ScAlO3 perovskite (Pnma), O migration by the vacancy mechanism, charge: -2, path: the easiest / r2SCAN on a learned potential's paths / migration energy barrier 0.88 eV
rubidium sodium beryllium oxide (RbNa₅Be₈O₁₁) (No. 2), temp. 300 K / DFT-r2SCAN / median velocity of phonons carrying heat along the worst-conducting direction 1.9 km s⁻¹ / median phonon lifetime (heat-carrying modes, minimum-κ direction) 2.7 ps
Ir7Cd (Fm-3m) / WC / computed energy gap 0.0 eV
Ir-Cu-Zn compound Ir₂CuZn₅ (No. 139) / DFT-r2SCAN / shear elastic modulus 68.5 GPa / tensile modulus 182 GPa / Poisson's ratio ν 0.33 / crystal density 12.1 g/cm³ / bulk modulus (K) 176 GPa / universal anisotropy index A^U 0.69
Cr-Fe-Ir compound CrFe₄Ir (No. 216) / DFT-r2SCAN / shear elastic modulus 98.4 GPa / tensile modulus 249 GPa / Poisson's ratio ν 0.27 / crystal density 10.3 g/cm³ / bulk modulus (K) 177 GPa / universal anisotropy index A^U 0.37
calcium silver nitride (Ca₂AgN) (No. 63), (001) slab, 9.8 Å thin film / DFT-HSE06 / work function Φ 2.6 eV
Pt-Cu-Au compound Pt₃Cu₄Au₂ (No. 12) / DFT-r2SCAN / platinum 5d density of states at the Fermi energy per eV per platinum atom 0.46 / copper 3d density of states at the Fermi energy per eV per copper atom 0.14 / gold 5d density of states at the Fermi energy per eV per gold atom 0.090
KAlSe2 (R-3m) / DFT-PBEsol / lowest zone-center optical phonon frequency (negative if imaginary) 100.0 1/cm / average high-frequency dielectric constant 6.094 / average lattice thermal conductivity at 300 K 3.366 W/(m·K) / κ_lat ⊥ c at 300 K 3.719 W/(m·K) / c-axis κ_lat at 300 K 2.660 W/(m·K) / orientation-averaged phonon thermal conductivity at 300 K for isotopically pure material 3.422 W/(m·K)
aluminum tungsten oxide (Al₂WO₆) (No. 162), (21̄1̄1) slab / DFT-r2SCAN / surface formation energy 1.7 J/m2
P4₂/mnm GeO₂ (110) with a P2₁/m HfTe₃ (001) overlayer / r2SCAN+rVV10 with HSE06 band edges (remark: this method failed a lab check: a barrier's change between two metals on one substrate) / n-type SBH 0.230 eV / p-type SBH 3.52 eV
lithium silver gallium fluoride (LiAgGaF₅) (No. 15) / DFT-r2SCAN / electron effective mass mn* (density of states) 0.57 m0 / effective density of states for electrons at T = 300 K 1.1e+19 cm⁻³ / CB1–CB2 separation 2.82 eV / hole mass 14 m0 / DOS effective mass m*_DOS (holes) 19 m0 / effective valence band density of states (300 K) 2.1e+21 cm⁻³
Ti3TaRu4 (Pmmm) / DFT-r2SCAN / bulk elastic modulus 241 GPa
Mg₇Si₈O₂₂(O₂) (No. 12), electrons as charge carriers / HSE06+SOC / absolute Seebeck coefficient S(T = 300 K) at doping level N = 1e+18 cm⁻³ -650 uV/K / absolute Seebeck coefficient S(T = 300 K) at doping level N = 1e+19 cm⁻³ -452 uV/K / absolute Seebeck coefficient S(T = 300 K) at doping level N = 1e+20 cm⁻³ -254 uV/K / absolute Seebeck coefficient S(T = 300 K) at doping level N = 1e+21 cm⁻³ -49 uV/K
GdTl (P4/mmm) / DFT-r2SCAN / formation energy per atom -0.5 eV/atom
thallium silver manganese bromide (TlAg₂MnBr₆) (No. 146) / r2SCAN+U+rVV10 / Tl 6s orbital occupancy per atom 2.0 / centre of gravity of the occupied Tl 6s states with respect to the Fermi energy -3.72 eV / Tl 6p orbital occupancy per atom 0.9 / Ag 4d orbital occupancy per atom 9.8 / centre of gravity of the occupied Ag 4d states with respect to the Fermi energy -3.03 eV / Mn 3d orbital occupancy per atom 5.2
Zr₃TaSb₂As₂ (No. 187) / SevenNet-0 (machine-learned potential) / V/N 22 Å³ per atom
Sc-Zr-Rh compound ScZrRh₆ (No. 194) / DFT-r2SCAN / plasma frequency ωp 4.44 eV / rms Fermi velocity ⟨v_F²⟩^(1/2) 3.33 ×10⁵ m/s / ρ·λ 9.66 ×10⁻¹⁶ Ω m² / smallest intraband plasma frequency 4.31 eV / maximum plasma energy ħω_p 4.50 eV / product of resistivity and electron mean free path along the most favourable axis 8.78 ×10⁻¹⁶ Ω m²
V2Co4Ni3 (C2/m) / DFT-r2SCAN / stiffness matrix element C46 -6.1 GPa
zinc-blende AlAs (F-43m), +1.5% biaxial strain in the (110) plane / DFT-PBEsol / lowest zone-center optical phonon frequency (negative if imaginary) 342.2 1/cm / average lattice thermal conductivity at 300 K 68.93 W/(m·K) / orientation-averaged phonon thermal conductivity at 300 K for isotopically pure material 68.93 W/(m·K); vs experiment: unstrained AlAs (F-43m): thermal conductivity 98 W/(m K) (300 K)
Li-Nb-Ir-Al compound LiNbIrAl (No. 216) / DFT-PBEsol / bulk elastic modulus 180 GPa
titanium cobalt nickel silicide (Ti₂CoNi₂Si₄) (No. 164) / WC / electronic density of states near the Fermi level (within about 0.2 eV) 0.646 states/eV per atom
Ca(N₂H₄)₂(BH₄)₂ (No. 12) / r2SCAN+rVV10 / average self-force constant of Ca 122 N/m / average self-force constant of B 486 N/m / average self-force constant of N 738 N/m / average self-force constant of H 205 N/m
amorphous C72H28 at 2.498 g/cm³ / r2SCAN+rVV10 (remark: a learned potential made the glass; the glass is under strong stress) / minimum thermal conductivity κ_min at 300 K from the Cahill model 2.0 W/(m·K) / high-T Cahill-Watson-Pohl minimum thermal conductivity 4.9 W/(m·K) / longitudinal sound velocity 13.4 km s⁻¹ / shear sound velocity 7.84 km s⁻¹
Bi2O3 (Pbcn) / r2SCAN+rVV10 / electron effective mass along the c axis 0.59 m0 / electron effective mass along [010] 0.91 m0 / effective electron mass in the a direction 1.9 m0
glassy In₀.₆₉Sn₀.₁₉W₀.₀₇Mg₀.₀₅O₁.₆₇₅ / r2SCAN+rVV10 (remark: a learned potential made the glass) / harmonic vibrational heat capacity per unit mass at 100 K 0.163 J g⁻¹ K⁻¹ / harmonic vibrational heat capacity per unit mass at 150 K 0.236 J g⁻¹ K⁻¹ / harmonic vibrational heat capacity per unit mass at 200 K 0.292 J g⁻¹ K⁻¹ / harmonic vibrational heat capacity per unit mass at 250 K 0.333 J g⁻¹ K⁻¹ / harmonic vibrational heat capacity per unit mass at 300 K 0.363 J g⁻¹ K⁻¹ / harmonic vibrational heat capacity per unit mass at 400 K 0.401 J g⁻¹ K⁻¹
β-SrCN₂ (No. 166), 8 GPa / DFT (LDA) / me* 0.56 m0
CuMg2AlSe4 (I-42m) / DFT-r2SCAN / wavenumber of the most intense infrared band 348 1/cm / IR intensity of the most intense mode 726 km/mol / total integrated IR intensity 2125 km/mol / highest longitudinal-optic (LO) polar mode frequency 379 1/cm
Ca-Ag-Zn-Sn compound Ca₂AgZn₃Sn₄ (No. 115) / DFT-r2SCAN / perceptual lightness L* 78 / a* 0.00 / colour coordinate b* -6 / C* 6
lithium silver gallium sulfide (LiAgGa₂S₄) (No. 121), under biaxial strain of +1.2% in the (001) plane / SevenNet-l3i5 (machine-learned potential) / lowest zone-center optical phonon frequency (negative if imaginary) 62.68 1/cm
green phase BaGd₂CuO₅ / DFT-r2SCAN / NN Cu–O separation 1.98 angstrom / NN Gd–O separation 2.32 angstrom / NN Ba–O separation 2.60 angstrom
Nb-Co-Ir compound NbCoIr₂ (No. 63) / DFT-r2SCAN / stiffness matrix element C11 498 GPa / stiffness matrix element C12 175 GPa / stiffness matrix element C13 138 GPa / stiffness matrix element C22 474 GPa / stiffness matrix element C23 182 GPa / stiffness matrix element C33 525 GPa
Ca-Nb-Ru compound CaNbRu (No. 129) / DFT-r2SCAN / product of resistivity and electron mean free path along the least favourable axis 44.3 ×10⁻¹⁶ Ω m² / spin polarization of the current 28 %